Computed values

HSE predicts that BaPbSiO3(SeO3) (space group #1) has a calculated energy gap of 4.91 eV.
HSE06@PBE gives Cs2LiBiCl6 (space group #225) a calculated energy gap of 4.51 eV.
HSE06@PBE gives HfO2 (space group Pca21) (+0.8% uniaxial strain along [010]) a calculated energy gap of 6.29 eV. Measurements on HfO2 (phase not stated) find a band gap of 6.0 eV (gate dielectric).
r²SCAN predicts that Tm3Ga2Ge3 (space group #63) (remark: 4f levels left out) has a calculated energy gap of 0.00 eV.
HSE06@PBE gives ordered Ga0.25Al0.75N (space group #156) a calculated energy gap of 4.72 eV. Measurements on Ga0.25Al0.75N (alloy, wurtzite, P63mc) find a band gap of 5.25 eV (film, 300 K, deep-UV photoluminescence).
HSE gives MgAlSiN3 (space group #9) a calculated energy gap of 5.50 eV.
HSEsol predicts that PbZnS2 (space group #166) has a calculated energy gap of 0.68 eV.
HSE gives Ba(OH)2·3H2O (space group Pm) a calculated energy gap of 6.69 eV.
DD-RSH-CAM with spin-orbit coupling gives Cs2RbHgH4F (space group #140) a calculated energy gap of 5.90 eV.
r2SCAN+rVV10 gives Sr2Cd2As3 (space group C2/m) a calculated energy gap of 0.48 eV.
HSE predicts that Rb2CuAuSe2 (space group #10) has a calculated energy gap of 2.22 eV.
r2SCAN+rVV10 gives Sn2TeSe (space group P21/m) a calculated energy gap of 0.21 eV.
r²SCAN gives Li2BeB (space group #11) a calculated energy gap of 0.00 eV.
HSE predicts that K2Na2ZnP2 (space group #166) has a calculated energy gap of 1.60 eV.
HSE predicts that Rb2Te3 (space group #71) has a calculated energy gap of 1.24 eV.
r2SCANh gives zinc-blende GaAs (space group F-43m) (-4.5% biaxial strain in the (111) plane, other dimensions held) a calculated energy gap of 1.70 eV. In experiments on unstrained GaAs (sphalerite, F-43m), the band gap is 1.42 eV (298 K).
SCAN predicts that RuNiSi2 (space group #123) has a calculated energy gap of 0.00 eV.
HSE gives Tl3NbTe4 (space group #217) a calculated energy gap of 1.82 eV.
r2SCAN+U gives Co2AsO3(AsO4) (space group #1) a calculated energy gap of 1.13 eV.
r²SCAN predicts that Mn4FeIr3N (space group #123) has a calculated energy gap of 0.00 eV.
DD-r2SCANH gives AlSiP3 (space group #62) a calculated energy gap of 0.88 eV.
HSE predicts that As (space group #64) has a calculated energy gap of 0.00 eV. Experimentally, it has a band gap of 0.3 eV (orthorhombic, approximate, electrical gap, conductivity vs temperature).
RPBE predicts that Be2C (space group Fm-3m) (at 15 GPa) has a calculated energy gap of 1.16 eV.
PW91 gives rock-salt HfN (space group #225) a calculated energy gap of 0.00 eV. In the lab, it shows a band gap of 0 eV (a metal, no gap).